Simulation summary

We ran r²SCAN on CaScPt2Al in I-4m2, no. 119 and found that its absorptive part of the interband relative permittivity at 3 eV is 8.5 and its absorptive part of the interband relative permittivity at 5 eV is 6.1.
We ran r²SCAN on Fe2Rh3Ir3 in Pmmm, no. 47 and found that its magnetic moment is 0.00 μB per atom.
We ran r²SCAN on YSc5Pd6 in Cmmm and found that its shortest Sc–Pd bond length is 2.81 angstrom and its shortest Y–Pd bond length is 2.94 angstrom.
We ran HSE on Ca3As2 in P-3m1 and found that its high-frequency dielectric constant ε_∞ is 6.80, its refraction index is 2.61, its optical birefringence is 0.100, its sub-bandgap reflectance is 0.199 and its electronic polarizability is 22.0 Å³ per formula unit.
When Y3Ru3Ge2Si in P-62m, no. 189 is calculated with r²SCAN, the R at λ = 450 nm is 42 %, the R at λ = 550 nm is 48 %, the R at λ = 633 nm is 55 % and the R at λ = 650 nm is 57 %.
When the point defect Cr_Ge in Ag2CdGeTe3Se in Cm, no. 8 (under the most favorable growth conditions for the defect) is calculated with r2SCAN+rVV10 with HSE06 band edges (remark: further charges may be stable), the energy of defect formation with the Fermi level at the gap centre is 1.53 eV.
When La2GeAs in Cmcm, no. 63 is calculated with r2SCAN+rVV10, the modulus of the arsenic nuclear quadrupole coupling e²Qq/h is 12.3 MHz and the maximum arsenic nuclear quadrupole resonance (NQR) frequency is 6.18 MHz.
When Ti2W13Mn in R-3m (double counting: fixed, bands: pbesol, kelvin: 600) is calculated with PBEsol+DMFT at 600 K with a fixed double counting, paramagnetic, the DMFT bandgap E_g in the PM phase is 0.0 eV, the DMFT mass enhancement is 1.09, the γ per formula unit (DMFT) is 18.1 mJ/(mol K²), the largest screened local moment along one axis from paramagnetic DMFT is 0.36 μ_B and the largest equal-time local moment ⟨m_z²⟩^(1/2) from dynamical mean-field theory (DMFT) is 2.07 μ_B.
In the lab, unstrained NiSi (Pnma) shows a resistivity of 10.5 μΩ cm (298 K). We ran r²SCAN on MnP-type NiSi (biaxially strained by +1.5% in the (001) plane) and found that its electrical resistivity at 300 K is 9.5 μΩ·cm.
When Sr2MgBiSb in Cmc2_1, no. 36 is calculated with r2SCAN+rVV10, the principal component of the electric field gradient at the magnesium site is 0.77 ×10²¹ V/m², the asymmetry parameter of the electric field gradient at Mg is 0.77, the modulus of the magnesium nuclear quadrupole coupling e²Qq/h is 3.73 MHz, the maximum magnesium nuclear quadrupole resonance (NQR) frequency is 1.02 MHz, the principal component of the electric field gradient at the bismuth site is -20.1 ×10²¹ V/m² and the asymmetry parameter of the electric field gradient at Bi is 0.34.
When GaAl2As3 in C222_1, no. 20 is calculated with GFN1-xTB (tight binding), the incompressibility is 63 GPa.
When CuMoO4 in P-1, no. 2 is calculated with r²SCAN, the second-order elastic constant C45 is 4.0 GPa, the second-order elastic constant C46 is 2.7 GPa and the second-order elastic constant C56 is 8.5 GPa.
We ran r2SCAN+rVV10 shifted to the HSE06 gap on Sc2PoS2 in Immm, no. 71 and found that its index of refraction along a at a wavelength of 589 nm is 5.19, its refractive index along the b axis at 589 nm is 3.19 and its refractive index for 589 nm light polarised parallel to the c-axis is 3.59.
Measurements on unstrained PtCoO2 (delafossite, R-3m) find a highest zone-centre phonon of 728 cm⁻¹ (A1g, highest of Raman-active modes only, Raman scattering). We ran GGA-PBEsol on PtCoO2 in R-3m (+3% biaxial strain in the (10-10) plane, other dimensions held) (remark: without LO-TO splitting) and found that its ω_max(Γ) is 627 1/cm.
We ran r²SCAN on ZrCuZn in P-62m and found that its maximum ρλ over the transport axes is 44.4 ×10⁻¹⁶ Ω m².
When Ti4PS5 in C2/m is calculated with r²SCAN, the absorptive part of the interband relative permittivity at 3 eV is 8.2 and the absorptive part of the interband relative permittivity at 5 eV is 7.8.
We ran r²SCAN on CuHg2AlS4 in I-4, no. 82 and found that its highest longitudinal-optic (LO) polar mode frequency is 448 1/cm.
We ran DFT-LDA on the point defect Re_Nb in monoclinic LaNbO4 (substitution level 1/4) and found that its total magnetization of the cell is 2.001 μ_B and its maximum local spin moment is 1.333 μ_B.
When Hf2NiAl in Pmm2 is calculated with GGA-PBEsol, the formation enthalpy is -0.28 eV atom⁻¹.
Experiment gives ErPdSb (F-43m) a band gap of 0.28 eV (polycrystal, Arrhenius slope of high-temperature resistivity). We ran B3LYP on half-Heusler ErPdSb (remark: 4f levels left out) and found that its calculated VBM–CBM gap is 0.88 eV.
We ran HSE06 with spin–orbit coupling on MgB4 in Pnma, no. 62 and found that its a-axis electrical conductivity per relaxation time σ/τ of the undoped material at 600 K is 0.016 ×10¹⁸ per Ω m s, its a-axis electrical conductivity per relaxation time σ/τ of the undoped material at 900 K is 0.23 ×10¹⁸ per Ω m s, its σ_bb/τ at zero doping and T = 600 K is 0.013 ×10¹⁸ per Ω m s, its σ_bb/τ at zero doping and T = 900 K is 0.20 ×10¹⁸ per Ω m s, its intrinsic electrical conductivity in the c direction divided by the relaxation time at 600 K is 0.0076 ×10¹⁸ per Ω m s and its intrinsic electrical conductivity in the c direction divided by the relaxation time at 900 K is 0.11 ×10¹⁸ per Ω m s.
We ran r2SCAN+U on Ba5Y8Mn4O21 in I4/m, no. 87 and found that its square root of the c-axis mean-square displacement (MSD) of Ba at 298 K is 0.085 angstrom, its r.m.s. amplitude of thermal vibration of Ba transverse to the c-axis at T = 298 K is 0.088 angstrom, its square root of the c-axis mean-square displacement (MSD) of Y at 298 K is 0.064 angstrom, its r.m.s. amplitude of thermal vibration of Y transverse to the c-axis at T = 298 K is 0.065 angstrom, its square root of the c-axis mean-square displacement (MSD) of Mn at 298 K is 0.070 angstrom and its r.m.s. amplitude of thermal vibration of Mn transverse to the c-axis at T = 298 K is 0.073 angstrom.
When NbOF3 in Immm, no. 71 is calculated with r2SCAN+rVV10, the m_e* along a is 0.24 m0 and the electron m* (∥ b) is 0.76 m0.
We ran r²SCAN on BaRuZn2Ga in P4/mmm and found that its cell volume per atom is 23.0 Å³/atom.